LaTaO<sub>4</sub> (#13)
functional: hybrid DFT (HSE06)
theoretical E<sub>g</sub> (direct): 5.83 eV
theoretical band gap including spin-orbit coupling: 5.53 eV
theoretical E<sub>g</sub>^dir (with SOC): 5.80 eV

antifluorite K<sub>2</sub>Te
functional: r2SCAN+D4
theoretical E<sub>g</sub> (direct): 2.67 eV

cubic antiperovskite Sr<sub>3</sub>PbO
functional: hybrid DFT (HSE06)
theoretical E<sub>g</sub> (direct): 0.15 eV

RbKCaH<sub>4</sub> (#107)
functional: hybrid DFT (HSE06)
theoretical E<sub>g</sub> (direct): 4.52 eV
theoretical band gap including spin-orbit coupling: 4.48 eV

Na<sub>3</sub>Mg<sub>2</sub>NpO<sub>6</sub> (#12)
functional: r2SCAN+U
theoretical E<sub>g</sub> (direct): 1.82 eV
theoretical band gap including spin-orbit coupling: 1.69 eV

LaGdCl<sub>3</sub> (#12)
functional: hybrid DFT (HSE06)
theoretical E<sub>g</sub> (direct): 0.89 eV

Sc<sub>2</sub>Ti<sub>2</sub>O<sub>5</sub>S<sub>2</sub> (#139)
functional: DFT (r2SCAN)
theoretical E<sub>g</sub> (direct): 0.85 eV

LaCuMgS<sub>3</sub> (#11)
functional: hybrid DFT (HSE06)
theoretical E<sub>g</sub> (direct): 1.77 eV
theoretical band gap including spin-orbit coupling: 1.75 eV

C<sub>22</sub>H<sub>28</sub>Ag<sub>2</sub>N<sub>4</sub>O<sub>10</sub>S<sub>2</sub> (#2)
functional: hybrid DFT (HSE06)
theoretical E<sub>g</sub> (direct): 3.27 eV
theoretical band gap including spin-orbit coupling: 3.20 eV

CdZn<sub>2</sub>S<sub>3</sub> (#9)
functional: hybrid DFT (HSE06)
theoretical E<sub>g</sub> (direct): 2.83 eV

Li3NiCoMnO6 (C2)
functional: r2SCAN0
theoretical E<sub>g</sub> (direct): 4.79 eV

Al<sub>2</sub>CS (#122)
functional: hybrid DFT (HSE06)
theoretical E<sub>g</sub> (direct): 2.52 eV

NaLa6OsI12 (R-3)
functional: hybrid DFT (HSE06)
theoretical E<sub>g</sub> (direct): 1.15 eV

C<sub>8</sub>H<sub>10</sub>Cu<sub>2</sub>I<sub>3</sub>NO<sub>2</sub> (#2)
functional: hybrid DFT (HSE06)
theoretical E<sub>g</sub> (direct): 1.31 eV
theoretical band gap including spin-orbit coupling: 1.17 eV
theoretical E<sub>g</sub>^dir (with SOC): 1.24 eV

half-Heusler YPdBi
functional: hybrid DFT (HSE06)
theoretical E<sub>g</sub> (direct): 0.32 eV
observed: band gap = 0.1 eV (4.6 K, scanning tunnelling spectroscopy)

PbPd<sub>3</sub>O<sub>8</sub> (#6)
functional: hybrid DFT (HSE06)
theoretical E<sub>g</sub> (direct): 1.94 eV

Rb<sub>4</sub>PoSe (#123)
functional: hybrid DFT (HSE06)
theoretical E<sub>g</sub> (direct): 2.29 eV
theoretical band gap including spin-orbit coupling: 1.71 eV
theoretical E<sub>g</sub>^dir (with SOC): 1.71 eV

C12H16O4 (P-1)
functional: hybrid DFT (HSE06)
theoretical E<sub>g</sub> (direct): 5.06 eV
theoretical band gap including spin-orbit coupling: 5.03 eV

LaFe2Br8 (Cm)
functional: r2SCAN+U+rVV10
theoretical E<sub>g</sub> (direct): 1.19 eV

TlCaMnBr<sub>5</sub> (#15)
functional: r2SCAN+U+rVV10
theoretical E<sub>g</sub> (direct): 4.29 eV
theoretical band gap including spin-orbit coupling: 3.92 eV

TlNdTe<sub>2</sub> (#166)
functional: hybrid DFT (HSE06)
remark: 4f levels left out
theoretical E<sub>g</sub> (direct): 1.80 eV
theoretical band gap including spin-orbit coupling: 0.82 eV

RbBaPaO<sub>4</sub> (#107)
functional: hybrid DFT (HSE06)
theoretical E<sub>g</sub> (direct): 5.21 eV
theoretical band gap including spin-orbit coupling: 4.77 eV
theoretical E<sub>g</sub>^dir (with SOC): 4.82 eV

Ba<sub>2</sub>CdRuO<sub>6</sub> (#12)
functional: hybrid DFT (HSE06)
theoretical E<sub>g</sub> (direct): 1.20 eV

C10H6Cu2N4 (C2/c)
functional: r2SCAN+rVV10
theoretical E<sub>g</sub> (direct): 1.70 eV

Ba<sub>2</sub>LaBiO<sub>6</sub> (#225)
functional: hybrid DFT (HSE06)
theoretical E<sub>g</sub> (direct): 4.06 eV
theoretical band gap including spin-orbit coupling: 3.73 eV
theoretical E<sub>g</sub>^dir (with SOC): 4.10 eV
observed: Ba2LaBiO6 (monoclinic double perovskite, C2/m): optical gap = 1.77 eV (powder, diffuse reflectance); Ba2LaBiO6 (phase not stated): optical gap = 1.77 eV (powder, diffuse reflectance)

ScInVCl<sub>6</sub> (#163)
functional: hybrid DFT (HSE06)
theoretical E<sub>g</sub> (direct): 3.15 eV

K<sub>2</sub>Cu<sub>2</sub>PuSe<sub>4</sub> (#12)
functional: hybrid DFT (HSE06)
theoretical E<sub>g</sub> (direct): 0.61 eV

Cs2CuBr3Cl (Immm)
functional: hybrid DFT (HSE06)
theoretical E<sub>g</sub> (direct): 1.31 eV

BiMgPaO<sub>6</sub> (#149)
functional: hybrid DFT (HSE06)
theoretical E<sub>g</sub> (direct): 3.38 eV
theoretical band gap including spin-orbit coupling: 3.21 eV
theoretical E<sub>g</sub>^dir (with SOC): 3.28 eV

La<sub>2</sub>O<sub>2</sub>(O<sub>2</sub>) (#38)
functional: hybrid DFT (HSE06)
theoretical E<sub>g</sub> (direct): 4.77 eV
theoretical band gap including spin-orbit coupling: 4.14 eV

CaSn<sub>4</sub>Te<sub>5</sub> (#139)
functional: hybrid DFT (HSE06)
theoretical E<sub>g</sub> (direct): 0.53 eV

HoMo<sub>2</sub>SbO<sub>9</sub> (#15)
functional: DFT (r2SCAN)
remark: 4f levels left out
theoretical E<sub>g</sub> (direct): 3.48 eV
theoretical band gap including spin-orbit coupling: 3.43 eV
theoretical E<sub>g</sub>^dir (with SOC): 3.48 eV